Calculated properties

Ga2O3 (gallium oxide) (R-3) | DFT-HSE06 | computed direct gap E_g^dir 4.35 eV; vs measured: Ga2O3 (β, C2/m): smallest direct gap 4.9 eV (ARPES)
VFrOCl4 (C2) | DFT-HSE06 | computed electronic band gap 2.53 eV
Pb3Cd2S5 (lead cadmium sulfide) (C2/m) | DFT-PBEsol | volume per atom 23.3 Å³/atom
CaZrO3 (calcium zirconium oxide) (I4/mcm) | DFT-r2SCAN (remark: doubtful) | m_h* (harmonic average over directions) 0.858 mₑ
SiO2 (R-3) | DFT-HSE06 | unit cell dimension a 12.59 Å | lattice parameter c 7.379 Å
Li2O2 (P-6m2) | DFT-r2SCAN (remark: without LO-TO splitting) | highest-frequency Γ mode without LO–TO splitting 841 cm⁻¹; vs measured: Li2O2 (P63/mmc): highest zone-centre phonon 790 cm⁻¹ (powder, Raman)
La2AgAuO4 (lanthanum silver gold oxide) (P-1), superlattice period 1 + 1 | PBEsol+D3(BJ) (remark: doubtful) | m_h* (harmonic average over directions) 0.840 mₑ
w-AlN, S_{N}-Y_{Al} complex | DFT-r2SCAN | ΔE relative to the closest pair (lowest found, q = +1, d = 3.08 Å) -0.79 eV | ΔE relative to the closest pair (lowest found, q = +1, d = 3.64 Å) -0.50 eV | ΔE relative to the closest pair (lowest found, q = +1, d = 4.37 Å) -0.21 eV
Sr6Te3Se2S (C2/m) | r2SCAN+rVV10 | phonon cut-off frequency ν_max 219 cm⁻¹ | ω_LO,max at Γ 219 cm⁻¹ | mean phonon frequency 114 cm⁻¹ | Debye temperature from the mean phonon frequency 219 K | width of the widest forbidden frequency range between phonon bands 0 cm⁻¹ | E_ZPE 21.3 meV/atom
VRhAs (Pnma), (100) surface, ending in V over Rh, from the bulk band edges | DFT-r2SCAN | surface ionisation energy 3.86 eV
D019 Rh3Mo (P6_3/mmc) | DFT-r2SCAN | formation energy -0.26 eV atom⁻¹
Sr2ZrPbO6 (strontium zirconium lead oxide) (P2_1/c), Bi_{Zr} center, site fraction 1/4 | r2SCAN+rVV10 (remark: doubtful: it includes the strain energy of another functional's geometry) | energy of substitution 8.46 eV
Li5YS4 (Immm) | DFT-HSE06 | computed electronic band gap 3.40 eV
NiBi2F8 (nickel bismuth fluoride) (C2/m), two-dimensional crystal, 1-layer slab | r2SCAN+rVV10 (remark: not the ground state) | cleavage energy E_cl 0.38 J/m2
DyTa7O19 (dysprosium tantalum oxide) (P-6c2) | r2SCAN shifted to the HSE06 gap (remark: 4f levels left out) | photon energy hν at the 1 per micron onset of direct absorption 4.95 eV | computed offset of the absorption onset above the band gap 0.11 eV | photon energy hν at the 10 per micron onset of direct absorption 5.30 eV | 589 nm absorption coefficient due to k-conserving transitions 0.00 per μm | photovoltaic efficiency limit of a 0.5 μm film from direct optical transitions 0.0 %
Bi-IV (Cmce) | r2SCAN+rVV10 | ⟨V_Bader⟩(Bi) 31.7 Å3